Simulation summary

[r2SCAN meta-GGA] Cu2ZnO4 (space group Fd-3m), (311) surface, ending in O (out of 3 O) over Cu, from the bulk band edges: surface electron affinity = 6.63 eV
[r²SCAN+rVV10 with HSE06 band edges] YPO4(100) (I4_1/amd)/HfO2(111) (Fm-3m): valence offset (film less substrate) = -0.55 eV, conduction offset (film less substrate) = 1.89 eV
[r2SCAN meta-GGA] LaRhP (space group I41md): highest mode slope = 4.6 cm-1/GPa, highest mode Gruneisen parameter = 1.81, least Gruneisen parameter of modes from 50 cm-1 = 1.0, bulk modulus = 123 GPa
[r2SCAN meta-GGA] CuAu6Ga2 (space group C2/m): volume = 16.7 Å³/atom
[r2SCAN meta-GGA] TaIrSn (space group F-43m): shear modulus = 83.8 GPa, Young's modulus = 220 GPa, Poisson ratio = 0.31, density = 13.8 g/cm³, hydrostatic bulk modulus = 198 GPa, universal anisotropy index = 0.04
[HSE06 hybrid DFT] stibiocolumbite (NbSbO4): calculated least direct gap = 3.82 eV, calculated band gap with spin-orbit coupling = 3.71 eV; vs experiment: band gap = 3.1 eV (powder, diffuse reflectance)
[a photodiode's simulation (drift-diffusion, with HSE06's gap and AMSET on r²SCAN's bands)] ruarsite (RuAsS): bandwidth-efficiency product = 0.00 GHz, quantum efficiency at 670 nm = 0.00 %
[r2SCAN meta-GGA] La2AgSn (space group Fm-3m): absorption of a small sphere in water (400 to 700 nm) = 17 μm²/μm³, absorption of a small sphere in water (700 to 1350 nm) = 5.1 μm²/μm³
[r2SCAN meta-GGA] Na3Tl3OsO8 (space group C2/m): largest spin moment within a sphere = 0.93 μB
[r²SCAN+rVV10] TlGa2PaCl8 (space group P2/m): energy above hull = 136 meV/atom, cohesive energy = 3.67 eV/atom, density = 3.85 g/cm³, formation energy with spin-orbit coupling = -1.513 eV/atom
[GGA-PBEsol] MgZrF6 (magnesium fluorozirconate) (space group Fm-3m): calculated band gap = 6.94 eV
[HSE06+SOC] In4GeS3 (space group I4/mmm), electrons: Seebeck coefficient at 300 K (doping 1e+18 per cm³) = -2 μV/K, Seebeck coefficient at 300 K (doping 1e+19 per cm³) = -2 μV/K, Seebeck coefficient at 300 K (doping 1e+20 per cm³) = -2 μV/K, Seebeck coefficient at 300 K (doping 1e+21 per cm³) = -1 μV/K
[r2SCAN meta-GGA] La3Ir3Ga2 (space group Cmcm): interband ε2 (3 eV) = 15, interband ε2 (5 eV) = 7.9
[GGA-PBEsol] Ti2Ru3PtAl2 (space group P4/mmm): bulk modulus = 225 GPa
[r2SCAN meta-GGA] Ti2RuPt (space group P4/mmm): wavelength (dip in reflectance) = 510 nm, reflectance (dip in reflectance) = 48 %
[r²SCAN+U+rVV10] NaMo6Cl13 (space group P-1) (remark: without LO-TO splitting): highest zone-center phonon frequency = 391 cm-1
[HSE06 hybrid DFT] Ba2CaWN4 (space group Pmmn): calculated band gap = 2.33 eV
[r²SCAN+rVV10] Pd3InSn2 (space group Cmmm): volume = 20.1 Å³/atom
[r2SCAN meta-GGA] RbLiSO3·2H2O (space group Cm): quadrupole coupling size (Li) = 0.055 MHz, highest NQR line (Li) = 0.028 MHz, field gradient Vzz (S) = -19.9 ×10²¹ V/m², field gradient's asymmetry (S) = 0.01, quadrupole coupling size (S) = 33.4 MHz, highest NQR line (S) = 16.7 MHz
[r2SCAN meta-GGA] Ca2AgWO6 (space group P1): mean spins with what they induce (Ag) = 1 μB
[r2SCAN meta-GGA] LaPd2Sn2 (space group I4/mmm): reflectance (450 nm) = 32 %, reflectance (550 nm) = 42 %, reflectance (633 nm) = 49 %, reflectance (650 nm) = 49 %
[HSE06 hybrid DFT] CuIn3P2S2 (space group P-4m2): calculated band gap = 1.08 eV
[r²SCAN+rVV10] Ta3N5(110) (Cmcm) with a HoMg(100) (Pm-3m) overlayer (remark: this method failed a lab check: work of separation): work of separation = 2.93 J/m²
[r2SCAN meta-GGA] Fe2NbSn (space group Fm-3m): wavelength (dip in reflectance) = 560 nm, reflectance (dip in reflectance) = 46 %